Crystal & Space group & Case & lab value & Method & Remark & Result \\
\hline
tetragonal Li1 O2 Tl1 & I4$_{1}$/amd, no. 141 & - & - & SCAN & - & calculated minimum vertical band gap 1.664 eV \\
cubic Hg1 Sr1 & Pm$\bar{3}$m, no. 221 & - & - & SevenNet-l3i5 (machine-learned potential) & - & bulk modulus B 29 GPa \\
orthorhombic Be1 Br1 I1 & Cmmm, no. 65 & temperature: 300, carriers: holes, doping: 19 & - & strained cells' stresses (r²SCAN+rVV10) & - & longitudinal elastic stiffness given to AMSET 15 GPa \\
rhombohedral As2 Ga2 Se1 Sn1 & R3m, no. 160 & - & - & HSE06 & - & calculated E$_{g}$ 0.38 eV \\
RbK2BN2 & I4/mmm & - & - & the Bethe-Salpeter equation (on r²SCAN's bands) & - & E$_{b}$^BSE (lowest singlet exciton) 0.608 eV; energy of the first non-dark singlet exciton relative to the lowest singlet 543 meV; singlet–triplet energy gap ΔE$_{ST}$ 90.8 meV \\
monoclinic Mn1 Na1 O6 Pd2 & C2, no. 5 & - & - & r²SCAN+U & - & mean atomic volume 13.2 Å³/atom \\
ScAlN2 & P-6m2 & +4.5% shear strain between [1-100] and [0001] & - & B3LYP & - & calculated E$_{g}$ 3.50 eV \\
trigonal Ba1 Ge1 O6 Te1 & P312, no. 149 & - & - & r²SCAN+rVV10 & - & magnetic moment 0.00 μB/atom \\
stishovite (silicon dioxide) & - & (1 0 0) surface, film thickness 12.7 Å & bulk SiO2 (P42/mnm): optical gap = 8.75 eV (single crystal, 290 K, optical absorption threshold) & HSE06@PBE & - & calculated E$_{g}$ 6.55 eV \\
tetragonal BaCu$_{2}$S$_{2}$ & - & - & BaCu2S2 (α, Pnma): band gap = 2.3 eV & PBE0 & - & calculated minimum vertical band gap 2.143 eV \\
K3AuO & Pm-3m & - & - & PBEsol & - & lowest zone-center optical phonon frequency (negative if imaginary) 45.62 1/cm \\
monoclinic Li1 Na3 O6 Ti2 & C2/m, no. 12 & - & - & HSE06 & - & static dielectric constant 27.4 \\
cubic Be1 F6 Ra2 & Fm$\bar{3}$m, no. 225 & - & - & r2SCAN & without LO-TO splitting & highest Γ-point phonon frequency 488 1/cm \\
tetragonal As1 Bi1 Th1 & P4/nmm, no. 129 & - & - & r²SCAN+rVV10 & - & mean atomic volume 27.8 Å³/atom \\
orthorhombic H3 Ni1 Sc1 & Cmcm, no. 63 & - & - & r2SCAN & - & volumetric mass density 4.53 g cm⁻³; energy relative to competing phases -31 meV atom⁻¹; energy of cohesion 3.66 eV/atom; electronic density of states at the Fermi level N(E$_{F}$) 0.32 per eV per atom \\
cubic N4 Sc2 W1 & Fd$\bar{3}$m, no. 227 & - & - & r2SCAN & - & magnetic moment 0.00 μB/atom \\
cubic C4 Nb3 Zr1 & Pm$\bar{3}$m, no. 221 & - & - & PBEsol & - & highest Gamma-point phonon wavenumber of the calculated cell 652.0 1/cm \\
tetragonal hafnium carbodiimide & P4$_{2}$/mnm, no. 136 & - & - & PBE & - & mean atomic volume 17.4 Å³/atom \\
cubic Ag1 Mg2 Pd1 & Fm$\bar{3}$m, no. 225 & - & - & PBE & - & volumetric mass density 6.31 g cm⁻³; energy relative to competing phases 7 meV atom⁻¹; energy of cohesion 2.79 eV/atom; electronic density of states at the Fermi level N(E$_{F}$) 0.33 per eV per atom \\
In3AsSb2 & P-3m1 & (11-20) surface, 6.2 Å film & - & PBEsol+D3(BJ) & doubtful: it includes the strain energy of another functional's geometry & surface formation energy 1.00 J/m^2 \\
ZrC6 & Im-3m & - & - & PBE & - & magnetic moment 0.00 μB/atom \\
orthorhombic F2 O11 Te4 & C222$_{1}$, no. 20 & - & - & r2SCAN & - & volumetric mass density 6.31 g cm⁻³; energy relative to competing phases 64 meV atom⁻¹; energy of cohesion 3.52 eV/atom \\
LiGaSn & P-6m2 & - & - & r2SCAN & - & volumetric mass density 5.17 g cm⁻³; energy of cohesion 2.83 eV/atom; electronic density of states at the Fermi level N(E$_{F}$) 0.09 per eV per atom \\
MnCl3 & C2/c & - & - & r²SCAN+rVV10 & - & magnetic moment 1.00 μB/atom \\